Computed values

VIn₂MgO₆ [P1, #1], at a temperature of 600 K by r2SCAN+U -> a-axis phonon thermal conductivity κph 3.9 W/m·K, lattice thermal conductivity along [010] 3.8 W/m·K, lattice thermal conductivity κl in the c direction 3.7 W/m·K
GaRu₂P [P4/mmm, #123] by DFT-r2SCAN -> mean net atomic charge of Ru from Bader analysis -0.23 e, mean net atomic charge of Ga from Bader analysis 0.53 e, mean net atomic charge of P from Bader analysis -0.07 e
Sr3Mn4Ge4 [I-43m] by DFT-r2SCAN -> max. atomic-sphere spin moment ms 3.71 μB, ΔE (lowest non-altermagnetic order minus lowest altermagnetic order) -58 meV per magnetic atom
SiO₂(0001) (quartz type)/Hf(0001) interface by r2SCAN+rVV10 (remark: this method failed its lab check) -> separation work 0.24 J m-2, adhesion energy Wad (capped at twice the metal's surface energy) 0.24 J m-2, equilibrium wetting angle θeq 153 deg
Ti₅LaSr₄O₁₅ [C2/m, #12] by r2SCAN+U -> electric field gradient Vzz at La -1.81 ×10²¹ V/m², asymmetry parameter η of the La EFG tensor 0.75, La NQCC (absolute value) 9.01 MHz, highest NQR transition frequency for La 1.82 MHz
Fe₂UGe₂ [I4/mmm, #139] by DFT-r2SCAN -> high-frequency edge of the phonon DOS 285 cm^-1, first moment of the normalized phonon density of states 159 cm^-1, TD derived from the average phonon frequency 305 K, width of the widest forbidden frequency range between phonon bands 0 cm^-1, ZPVE 29.6 meV/atom, gravimetric heat capacity at constant volume (298 K) 0.237 J/g·K
GdRbF₄ [P4/mmm, #123] by DFT-r2SCAN -> dNN(Gd–F) 2.34 angstrom, dNN(Rb–F) 2.80 angstrom
half-Heusler titanium nickel tin by HSE06 + spin-orbit coupling -> S (undoped, τ ∝ 1/DOS, 300 K) -833 μV K⁻¹, S (undoped, τ ∝ 1/DOS, 600 K) -412 μV K⁻¹, S (undoped, τ ∝ 1/DOS, 900 K) -274 μV K⁻¹
RbAg2SbCl6 [R3] by DFT-r2SCAN -> Eg (r2SCAN, no SOC) 3.02 eV
Pt2SnSe3 [P-3m1] by DFT-r2SCAN -> D(EF) with spin-orbit interaction 0.49 per eV per atom
BaCaPb [Pnma] by r2SCAN + spin-orbit coupling (remark: The undoped crystal's own electrons and holes change the coefficient by 10 μV/K or more up to 10¹⁹ per cm³ at 600 K and up to 10²⁰ at 900 K, and the second set's often at heavier doping and lower temperature too. Those values, of which some even have their sign reversed, hang on the gap, and on giving electrons and holes the same relaxation time. r2SCAN usually makes a gap too narrow) -> σa/τ (undoped, 300 K) 0.0040 ×10¹⁸ per Ω m s, σa/τ (undoped, 600 K) 0.19 ×10¹⁸ per Ω m s, σa/τ (undoped, 900 K) 0.84 ×10¹⁸ per Ω m s, σbb/τ at zero doping and T = 300 K 0.013 ×10¹⁸ per Ω m s, σbb/τ at zero doping and T = 600 K 0.63 ×10¹⁸ per Ω m s, σbb/τ at zero doping and T = 900 K 2.6 ×10¹⁸ per Ω m s
(001) ordered BiVW₀.₅Mo₀.₅O₇ surface [P-1, #2] by band alignment in G0W0 (on r2SCAN's bands) -> E_vac − E_VBM at the G0W0 level 10.03 eV, EA (G0W0, most stable surface) 6.80 eV
Ir₂BaO₆ [R3, #146] by DFT-r2SCAN -> vibrational free energy at 50 K 65 meV/atom, vibrational free energy at 100 K 63 meV/atom, vibrational free energy at 200 K 53 meV/atom, vibrational free energy at 298 K 35 meV/atom, vibrational free energy at 600 K -56 meV/atom, vibrational free energy at 1000 K -232 meV/atom
Bi(01-12) contact to ML BiOCl by r2SCAN+rVV10 -> unrelaxed work of separation W_sep 0.248 J m-2, WF of the contact 4.238 eV
MnCo7 [P-6m2] by DFT-PBEsol (remark: doubtful) -> atomic volume 10.3 Å3/atom
Zr3Hg [Pm-3n] by DFT-r2SCAN -> room-temperature resistivity 28.0 uOhm cm
kesterite-type ZnAg₂GeS₄, F substituting for S, defect formation energy minimized over growth conditions by r2SCAN with HSE06 band edges -> defect formation energy ΔHD,q (q = +1, EF = EV) -0.03 eV, defect formation energy ΔHD,q (q = 0, EF = EV) 1.63 eV, defect formation energy ΔHD,q (q = -1, EF = EV) 2.75 eV
Co₈Hf₆Sc₃ [P2/m, #10] by DFT-r2SCAN -> maximum atomic magnetic moment μ_max 1.41 μB, μ0M 0.28 T, absolute spin polarisation at the Fermi level 57 %, FM stabilisation energy against the most favourable competing order 12 meV per magnetic atom
PtRb₂F₄ [P4/mmm, #123] by DFT-r2SCAN -> CBM effective mass 3.20 m₀
Ge₆SSeTe₄ [P3m1, #156], ε_biax = -2% in the (0001) plane by rVV10 (remark: without LO-TO splitting) -> highest-frequency Γ mode without LO–TO splitting 227 cm^-1
Mn₂Gd₂O₇ [C2/m, #12], -3.6% [100] uniaxial strain, lateral dimensions fixed by PBEsol+DMFT -> largest local d moment surviving at long times in the paramagnet 2.760 μB, maximum short-time (τ = 0) d-shell moment 3.055 μB
Al₆In₂AgZn [Amm2, #38] by DFT-r2SCAN -> atomic volume 19.4 Å3/atom
RuO₂(100) (P4₂/mnm)/HfO₂(111) (Fm-3m) junction by r2SCAN+rVV10 (remark: this method failed a lab check: work of separation) -> ideal work of separation (W_sep) 2.07 J m-2
CuPtCo₂ [P4mm, #99] by EAM (force field) -> atomic volume 12.1 Å3/atom
ZnWO4 [P2/c] by revPBE+D3 -> atomic volume 11.2 Å3/atom; vs measured: volume 11.07 Å³/atom (293 K, diffraction)
InScYN₃ [P3m1, #156] by PET-OMAD-S (machine-learned potential) -> lowest zone-center optical phonon frequency (negative if imaginary) 106.7 cm^-1
Mg₂Cs₂Po₃ [C2/m, #12] by r2SCAN + spin-orbit coupling -> r2SCAN band gap with spin-orbit coupling 1.05 eV
film of TiAl₃(101) (I4/mmm) on Y₂SiO₅(11-1) (C2/c) by r2SCAN+rVV10 with HSE06 band edges (remark: this method failed a lab check: a barrier's change between two metals on one substrate) -> n-type Schottky barrier 1.96 eV, p-type Schottky barrier 4.60 eV
rock-salt barium selenide by revTPSS -> atomic volume 36.5 Å3/atom; vs measured: volume 35.94 Å³/atom (diffraction)
La5MgTe8 [I-4] by r2SCAN+rVV10 -> mean net atomic charge of La from Bader analysis 1.66 e, mean net atomic charge of Mg from Bader analysis 1.61 e, mean net atomic charge of Te from Bader analysis -1.24 e
Sn2Nb2O7 [C2/m], electrons by HSE06 + spin-orbit coupling -> Seebeck coefficient at 300 K and a carrier concentration of 1e+18 cm⁻³ -595 μV K⁻¹, Seebeck coefficient at 300 K and a carrier concentration of 1e+19 cm⁻³ -398 μV K⁻¹, Seebeck coefficient at 300 K and a carrier concentration of 1e+20 cm⁻³ -214 μV K⁻¹, Seebeck coefficient at 300 K and a carrier concentration of 1e+21 cm⁻³ -93 μV K⁻¹
Si (silicon) [P2₁/m, #11] by r2SCAN + spin-orbit coupling -> valence-band spin splitting Δv 0.00 meV, valence-band spin-splitting coefficient α 0.00 eV Å, conduction-band spin splitting 0.00 meV, CB spin-splitting coefficient α 0.00 eV Å